Calculated properties

Q: What does derived from a Pourbaix diagram (r2SCAN+U, with tabulated energies of ions and oxides) give for LiMn₂O₄ (lithium manganese oxide) in Imma?
A: The largest driving force per Mn atom to decompose in water at pH 14 from 0.6 to 1.5 V is 0.86 eV.